When SrInGa [Imm2] is calculated with r²SCAN, the cell volume per atom is 27 Å3/atom.

When Sc₂Se₃ [R-3m] is calculated with LDA, the cell volume per atom is 22 Å3/atom.

Experimentally, TlInTe2 (I4/mcm) has a volume of 32.28 Å³/atom (diffraction). We ran HSE06+D3 on TlSe-type TlInTe₂ [I4/mcm] and found that its cell volume per atom is 31 Å3/atom.

When LaMnSbO₆ [P312] (at 3 GPa) is calculated with PET-OMat-S (machine-learned potential), the cell volume per atom is 13 Å3/atom.

When AgAuZn3 [Cmcm] is calculated with r²SCAN, the cell volume per atom is 16 Å3/atom.

We ran HSE03 on Ti2MoC2Si [P3m1] and found that its cell volume per atom is 12 Å3/atom.

In the lab, K7Nb(SO4)6 (R-3) shows a volume of 16.04 Å³/atom (diffraction). When K₇Nb(SO₄)₆ [R-3] is calculated with r²SCAN, the cell volume per atom is 16 Å3/atom.

When Zr5GeBi3 [P63/mcm] is calculated with r²SCAN, the cell volume per atom is 22 Å3/atom.

We ran SevenNet-l3i5 (machine-learned potential) on Mg2ZnCdTe4 [Pm] (+1.2% biaxial strain in the (001) plane) and found that its cell volume per atom is 34 Å3/atom.

When Sr2Cr2OS2F2 [I4/mmm] (at 12 GPa) is calculated with GGA-PBEsol, the cell volume per atom is 13 Å3/atom.

When Ti₇Ge [P222] is calculated with r²SCAN, the cell volume per atom is 17 Å3/atom.

When Ag₃Zn₁₃ [Amm2] is calculated with r²SCAN, the cell volume per atom is 15 Å3/atom.

When RbMoSbO₆ [Ima2] is calculated with r²SCAN, the cell volume per atom is 15 Å3/atom.

We ran LDA on ilmenite CdSnO3 [R-3] and found that its cell volume per atom is 13 Å3/atom.

When KAgZn₃O₄ [Cm] is calculated with SevenNet-0 (machine-learned potential), the cell volume per atom is 14 Å3/atom.

When Ni4Sb3Se5 [R3] is calculated with r²SCAN, the cell volume per atom is 18 Å3/atom.